Measured properties

Measurements on CdPo (sphalerite, F-43m, Z = 4, 298 K) yield a unit cell volume of 296.1 Å³. By experiment, one obtains for DyNiH3SO7 (P212121, 52 atoms per cell, 293 K, diffraction) a unit cell volume of 527.6 Å³. By experiment, one obtains for Ba2US6 (P42/nmc, 18 atoms per cell, 100 K, diffraction) a unit cell volume of 461.2 Å³. Measurements on FeCoSi (Pnma, 12 atoms per cell, powder, Guinier X-ray diffraction) yield a unit cell volume of 133.8 Å³. By experiment, one obtains for B2Mo2Ir (Pnnm, 20 atoms per cell, diffraction) a unit cell volume of 223.9 Å³. By experiment, one obtains for FeAl (CsCl type (B2), Pm-3m, Z = 1) a unit cell volume of 24.52 Å³. By experiment, one obtains for CsSnI3 (Pnma, Z = 4, 300 K, X-ray diffraction) a unit cell volume of 871.8 Å³. Measurements on Mo3Re2C (P4132, 24 atoms per cell, X-ray diffraction) yield a unit cell volume of 322.8 Å³. Measurements on LaNi5 (P6/mmm, Z = 1, diffraction) yield a unit cell volume of 86.51 Å³. Measurements on Cd3P2 (Pn-3m, 10 atoms per cell, diffraction) yield a unit cell volume of 222.5 Å³. By experiment, one obtains for TiCr2 (face-centred cubic, low-temperature form, Fd-3m, Z = 8) a unit cell volume of 334.3 Å³. Measurements on Cr2F5 (C2/c, 28 atoms per cell, diffraction) yield a unit cell volume of 359.8 Å³. By experiment, one obtains for Re2Zr (MgZn2 type (C14), P63/mmc, 12 atoms per cell) a unit cell volume of 207.7 Å³. By experiment, one obtains for CdSe (zincblende, F-43m, Z = 4) a unit cell volume of 227 Å³. By experiment, one obtains for Cs2ZrCl6 (J1_1 (K2PtCl6 type), Fm-3m, 36 atoms per cell) a unit cell volume of 1128 Å³. Measurements on CoGa3 (CoGa3 type, tP16, P42/mnm, Z = 4) yield a unit cell volume of 253.9 Å³.